First-principles data

Formula  Symmetry  System  Method  Remark  Cell volume per atom [Å^3/atom]  experimental value
Zr2Nb  C2/m  -  DFT (r2SCAN)  -  21.4  -
Zr5Si1.5Pt1.5  P6_3/mcm  random mixed crystal  DFT (r2SCAN)  -  19.6  -
SnGeO4  Cmmm  -1.2% biaxial strain in the (100) plane  DFT (r2SCAN)  -  10.5  -
Fe2SeS  P4mm  -  r²SCAN+rVV10  -  19.6  -
MgHg2ZnS4  I-42m  -  PBEsol0+SOC  -  22.6  -
Mg3Ir4Ge4  Immm  -  DFT (r2SCAN)  -  16.0  -
MoCo2  Cmcm  -  hybrid DFT (HSE06)  -  11.6  -
Ti5Co2CuC5  P4/mmm  -  DFT (r2SCAN)  -  10.6  -
Au2Nb3  I4/mmm  at a pressure of 3 GPa  DFT (r2SCAN)  -  17.6  Au2Nb3 (I4/mmm) at ambient pressure: volume 17.34 Å³/atom (diffraction)
BiScO3  R3c  -  hybrid DFT (HSE06)  -  13.9  BiScO3 (C2): volume 13.73 Å³/atom (diffraction)
ScIn2AlN4  P2/m  -  DFT (r2SCAN)  -  11.3  -
Sc3FeCo2  P4/mmm  -  DFT (r2SCAN)  -  16.1  -
Mn8Co3NiAl4  P-43m  -  DFT-PBEsol  doubtful  11.3  -
ZrV3Ru4  P4/mmm  -  HSEsol  doubtful  14.1  -
Pt2Ag5Au5  C2/m  -  DFT (r2SCAN)  -  17.0  -
LaPtPb3  I4mm  -  rev-vdW-DF2  -  29.6  -
Nb2PtSe7  C2/m  -  r²SCAN+rVV10  -  22.2  -
CuCNO  P6_3mc  -  r²SCAN+D3(BJ)  -  11.9  -
La3Ga3Al2  Cmcm  -  DFT (r2SCAN)  -  24.6  -
In12Ga11Si2P23  P1  -  r²SCANh  -  22.7  -
Rb3As2Cl9  P-3m1  -  r²SCAN+rVV10  -  27.6  -
Tl5LaBr8  I-4  -  r²SCAN+rVV10  -  32.2  -
TiTeH2  Cm  -  MS-PBEl  -  12.1  -
Cd2Hg8Se3STe6  Pm  -  DFT (r2SCAN)  -  32.7  -
PtAs2  Pa-3  -  LAK  -  18.8  volume 17.70 Å³/atom (diffraction)
In2AlP2As  P3m1  +0.8% (0001) biaxial strain  PET-OMAD-S (machine-learned potential)  -  24.8  -
Cs3RbAu2P2  Pm  -  r²SCAN-L  -  34.1  -
ThZr2Se3S3  C2/m  -  r²SCAN+rVV10  -  25.3  -
LaMnHfO5  P21  -  r²SCAN+U  -  13.3  -
In3GaSbAs3  R3m  -  DFT-PBEsol  -  28.3  -
Cd5BeS5Se  Cm  -  PET-OMat-S+D3(BJ) (machine-learned potential)  -  23.5  -
BaSrSe2O8  R-3  -  r²SCAN+D3(BJ)  -  15.5  -